First-principles data

We ran r²SCAN on rhombohedral ordered Mg<sub>0.5</sub>Cd<sub>0.5</sub>O [No. 160] (remark: without LO-TO splitting) and found that its highest Γ-point phonon frequency is 567 cm-1. When beta-MoSi2 [P6222] is calculated with DFT-LDA (remark: without LO-TO splitting), the highest Γ-point phonon frequency is 423 cm-1. When MoSi2 (I4/mmm) is measured, the highest zone-centre phonon is 440 cm⁻¹ (Raman scattering).